Calculated properties

## monoclinic Rb₂KCrO₄ [C2/m, no. 12]
r2SCAN+U results
crystallographic density Dx: 3.58 g/cc
E_compound − E_competing phases: 1 meV atom⁻¹

## cubic Ra₂LuSbO₆ [Fm-3m, no. 225]
r2SCAN, with polar phonons by Feynman's polaron results
effective mass of the large electron polaron: 0.458 m_e
phonon-renormalized hole mass (Fröhlich polaron): 14.439 m_e

## orthorhombic AlB₃Sb₂P₂ [Pmm2, no. 25]
r2SCAN+rVV10 results
calculated band gap: 0.0 eV

## orthorhombic Sc₃RuC₄ [Immm, no. 71]
r2SCAN results
lowest optic-mode frequency ω_opt,min: 188 cm^-1
highest Γ-point phonon frequency without LO–TO splitting: 1146 cm^-1
rms vibrational wavenumber: 482 cm^-1

## tetragonal ScAg₄ [I4/m, no. 87]
r2SCAN results
crystallographic density Dx: 8.92 g/cc
E_compound − E_competing phases: -12 meV atom⁻¹
cohesive energy Ec: 3.29 eV/atom
N(EF): 0.36 per eV per atom

## tetragonal PdF₂ [I4₁/amd, no. 141]
r2SCAN linear response, mean field results
mean-field T_N from linear-response exchange constants: 536 K

## NaLi3Cl4 [Pm-3m]
HSE06 results
calculated band gap: 7.4 eV

## trigonal CuGaS₂ [P3m1, no. 156], (11-20) surface plane, 5.6 Å thick film
PBEsol results
surface energy σ: 0.4 J m⁻²

## B1 CsBr
PET-OMAD-S (machine-learned potential) results
cell volume per atom: 46 Å³/atom

## Al3GaAs4 [P-43m]
PBEsol results
crystallographic density Dx: 4.087 g/cc
mean nearest-neighbour (NN) spacing: 2.458 Å
lattice constant a: 5.677 Å
mean bond length at the Ga site for 4-fold coordination: 2.460 Å
mean bond length at the Al site for 4-fold coordination: 2.458 Å

## hexagonal TiAgPt₂ [P-6m2, no. 187]
PBEsol results
crystallographic density Dx: 14.66 g/cc
mean nearest-neighbour (NN) spacing: 2.704 Å
lattice constant a: 2.800 Å
cell parameter along the c axis: 9.108 Å
⟨dNN⟩ (Pt site, 12-fold coordination): 2.797 Å

## NaCl-type ScS
PBE results
cell volume per atom: 18 Å³/atom
lab value: volume 17.23 Å³/atom (diffraction)

## Sn2TeI2 [R-3m]
r2SCAN+rVV10 with independent particles and HSE06's gap, where absorption reaches 1 per μm results
optical absorption edge taken at α = 1 μm⁻¹: 1.64 eV

## CaF2-type PtAl₂
PBEsol results
B0: 140 GPa

## hexagonal La₅Sn₃ [P6₃/mcm, no. 193]
PBE results
formation energy from the elements: -0.7 eV/atom

## hexagonal Ga₂CS [P6₃/mmc, no. 194], with the lattice vectors of Ti₂CS
PBE results
calculated band gap: 0.0 eV

## cubic LiCa₂Pt [Fm-3m, no. 225]
r2SCAN results
formation energy from the elements: -0.5 eV/atom

## double perovskite Sr₂CrSbO₆ [I4/m, no. 87]
PBEsol+DMFT at 600 K, paramagnetic results
largest instantaneous local magnetic moment along one axis from DMFT: 3.07 μB
largest dynamically screened local magnetic moment along a single axis in the paramagnetic phase (DMFT): 2.9 μB
paramagnetic DFT+DMFT gap: 2.2 eV

## tetragonal CaIr₂H₄ [I4₁/a, no. 88]
r2SCAN results
crystallographic density Dx: 10.56 g/cc
cohesive energy Ec: 3.97 eV/atom
N(EF): 0.148 per eV per atom

## orthorhombic YSeCl [Pmmn, no. 59]
vdW-DF-cx results
cell volume per atom: 28 Å³/atom

## triclinic CoV₃O₆ [P1, no. 1]
r2SCAN+U results
crystallographic density Dx: 5.06 g/cc
E_compound − E_competing phases: 33 meV atom⁻¹

## tetragonal La₄Ac₂O₆Te₃ [I4/mmm, no. 139]
Slack's formula on PBEsol's elastic constants results
κ_lat at 300 K from Slack's equation: 2.8 W/mK

## cubic ordered Na₃Ta₀.₅Nb₀.₅Se₄ [F-43m, no. 216]
the Bethe-Salpeter equation (on r2SCAN's bands) results
Bethe-Salpeter binding energy Eb of the first singlet exciton: 2.428 eV
energy of the first bright exciton relative to the lowest singlet exciton: 254 meV
energy spacing from the lowest singlet exciton (S1) to the first nondark one: 254 meV
total oscillator strength of the lowest bright exciton: 0.15 per nm³
f_osc (first bright exciton, optimal polarization): 0.1 per nm³
singlet–triplet exchange splitting of the lowest exciton: 269.8 meV

## monoclinic Ba₅SiO₄Cl₆ [C2/c, no. 15]
r2SCAN+rVV10 results
B0: 40 GPa